Computed values

compound & space group & case & method & remark & result & lab value \\
\hline
tetradymite-type Bi2SeTe2 & - & Te interstitial (Te_i) & r2SCAN+rVV10 with HSE06 band edges & - & number of unpaired electrons (q = +4) 0.00; number of unpaired electrons (q = +2) 0.00; number of unpaired electrons (q = +1) 1; number of unpaired electrons (q = 0) 0.00 & - \\
CaHfIr2Zr & I-4m2, No. 119 & - & r2SCAN & - & unsigned quadrupole coupling constant (QCC) of Hf 1294 MHz; maximum hafnium nuclear quadrupole resonance (NQR) frequency 277 MHz; electric field gradient Vzz at Zr 7.58 ×10²¹ V/m²; ηQ(Zr) 0.00; unsigned quadrupole coupling constant (QCC) of Zr 32.3 MHz; maximum zirconium nuclear quadrupole resonance (NQR) frequency 9.68 MHz & - \\
COY3 & Fddd, No. 70 & spin-orbit: if heavy & r2SCAN with the coupling to phonons & - & r2SCAN electronic specific heat coefficient γ, including any spin-orbit correction 7.14 mJ/(mol K²) & - \\
As4CaSi2Zn & I-4, No. 82 & - & HSE06 & - & calculated Eg^dir 1.10 eV; mass density 3.96 g/cm3; decomposition energy ΔEd (compound minus competing phases) 158 meV per atom & - \\
TaRuRhPd & Pmmm & - & r2SCAN & - & formation enthalpy -0.4 eV atom⁻¹ & - \\
MgZn2S3 & P31m & neutral S vacancy (next to 1 Mg and 3 Zn), 36-atom cell, from the pure elements & PBEsol & - & formation enthalpy 3.9 eV & - \\
Al20V2Y & Fd-3m, No. 227 & - & r2SCAN & - & bulk modulus 101 GPa & - \\
Sc2TiNi9 & P4/mmm & - & r2SCAN & - & μ_Sc -0.06 μ_B; μ_Ti -0.10 μ_B & - \\
Sc2IrO6 & P321 & - & r2SCAN & - & formation enthalpy -2.4 eV atom⁻¹ & - \\
Br5RbSnTl2 & Cmcm, No. 63 & - & r2SCAN+rVV10 & - & formation enthalpy -1.1 eV atom⁻¹ & - \\
La2Si2O7(011) [P2_1/c]/ZnSe(110) [F-43m] interface & - & - & r2SCAN+rVV10 with HSE06 band edges & - & valence band discontinuity ΔEv (positive if higher in the film) -1.99 eV; conduction band discontinuity ΔEc (positive if higher in the film) 2.62 eV & - \\
K4P2PdS8 & P-1, No. 2 & - & HSE06 & - & lowest zone-centre optic mode frequency (negative when imaginary) 42.78 1/cm & - \\
Ag2B2S3Se & C2, No. 5 & As replacing S (AsS) (site 2 of 2), 1/12 substitution & r2SCAN & - & total spin moment ms of the cell 0.999 μ_B; largest single-site spin moment (m_max) 0.280 μ_B & - \\
CuFePt6 & P4/mmm, No. 123 & - & r2SCAN & - & net magnetization 0.6 μB/atom & CuFePt6 (alloy, Pm-3m): saturation moment per atom 0.5125 μB (5 K, SQUID magnetization at 5 T) \\
FO10Rb2ScSi4 & I4/m, No. 87 & - & r2SCAN & - & elastic constant C11 193 GPa; elastic constant C12 67.5 GPa; elastic constant C13 26.5 GPa; elastic constant C33 135 GPa; elastic constant C44 42.5 GPa; elastic constant C66 20.3 GPa & - \\
SrCaSn2O6 & Imm2 & on the lattice of SrPbSn2O6 & HSE06 & - & calculated lowest direct band-gap energy E_dir 3.391 eV & - \\
calcium zinc phosphate & P-1, No. 2 & - & r2SCAN & - & elastic constant C24 0.9 GPa; elastic constant C25 -5.6 GPa; elastic constant C26 -9.5 GPa; elastic constant C34 -1.7 GPa; elastic constant C35 0.5 GPa; elastic constant C36 -10.2 GPa & - \\
Hf3Si4Zr2 & P4_12_12, No. 92 & - & r2SCAN, Reuss's bound at 300 K & - & r2SCAN Reuss-averaged bulk modulus at 300 K 144.2 GPa & - \\
amorphous 71.2In2O3·19.8ZnO·9Al2O3 & - & - & r2SCAN+rVV10 & a learned potential made the glass & harmonic specific heat at 100 K 0.173 J/(g K); harmonic specific heat at 150 K 0.252 J/(g K); harmonic specific heat at 200 K 0.312 J/(g K); harmonic specific heat at 250 K 0.355 J/(g K); harmonic specific heat at 300 K 0.387 J/(g K); harmonic specific heat at 400 K 0.425 J/(g K) & - \\
AgAuS2 & C2/m, No. 12 & uniaxial strain ε = +2% along [100] & HSE06+D3(BJ) & - & lowest zone-centre optic mode frequency (negative when imaginary) 38.21 1/cm & - \\
gahnite (zinc aluminate) & - & start: HSE06 & G₀W₀@HSE06 with spin-orbit coupling & - & calculated electronic band gap 7.6 eV & - \\
BaSb8 & P-1 & - & r2SCAN & - & formation enthalpy -0.3 eV atom⁻¹ & - \\
CeO6Sr2U & P2_1/c, No. 14 & - & r2SCAN+U & - & conduction-band effective mass 2.50 mₑ & - \\
SSc3Te & P2_1/m, No. 11 & - & r2SCAN & - & G-modulus 42.9 GPa; tensile modulus 109 GPa; Poisson's coefficient ν 0.27; mass density 4.61 g/cm3; bulk modulus (K) 76.8 GPa; universal anisotropic index 0.56 & - \\
Sc7SiS5 & Cmcm & - & r2SCAN & - & G-modulus 56 GPa; tensile modulus 141 GPa & - \\
Pb5SnS5Se & Pm & - & PET-OMat-S (machine-learned potential) & - & V/N 27 Å³/atom & - \\
NaCl-type cesium bromide & - & - & LDA & without LO-TO splitting & highest-frequency Γ mode without LO–TO splitting 84 1/cm & CsBr (Pm-3m): highest zone-centre phonon 76.39 cm⁻¹ (measured phonon dispersion) \\
Sc10Bi3Te3 & P-62m & - & r2SCAN & - & 5s orbital population per Te atom (occupied states) 1.7; centre of gravity of the occupied Te 5s states with respect to the Fermi energy -13.06 eV; 5p orbital population per Te atom (occupied states) 4.5; centre of gravity of the occupied Te 5p states with respect to the Fermi energy -4.89 eV & - \\
CoK4O4 & P4_2/nmc, No. 137 & - & r2SCAN+U & - & in-plane electron effective mass m*ab 47 mₑ & - \\
Cl3SeW & C2/m, No. 12 & temperature: 300, mass of: Cl, mass: 127.0 & Boltzmann equation in r2SCAN+rVV10, with Cl's mass set to 127 & relaxed again to an a axis 11% shorter than its try's & κl,avg (300 K, BTE, r2SCAN, mass of one element modified) 2.12 W/(m·K); r2SCAN Boltzmann-transport lattice thermal conductivity κl along the best-conducting direction at 300 K after mass substitution on one element 5.06 W/(m·K); lowest directional κL at 300 K (r2SCAN, phonon BTE, mass of one element altered) 0.59 W/(m·K); ratio of κph along the most conductive direction to that along the least conductive at 300 K with one element assigned a different mass (Boltzmann transport, r²SCAN meta-GGA) 8.53; mean phonon thermal conductivity of the isotopically pure crystal at 300 K from the Boltzmann transport equation in r2SCAN, with the mass of one element altered 2.18 W/(m·K); average phonon linewidth-to-frequency ratio at 300 K from the r2SCAN Boltzmann transport equation with the mass of one element modified 1.56 % & - \\
BaSnPoO6 & P312 & - & HSE06 & - & calculated Eg^dir 3.16 eV; calculated SOC-corrected band gap 3.14 eV; calculated min. direct gap (incl. SOC) 3.18 eV & - \\
C14H13N5OZn & P-1, No. 2 & - & r2SCAN+rVV10 & - & bulk-to-shear modulus ratio 2.84; speed of longitudinal sound waves 3.54 km/s; vt 1.73 km/s; Debye velocity 1.94 km/s; ΘD 274 K; κL,min 0.87 W/(m·K) & - \\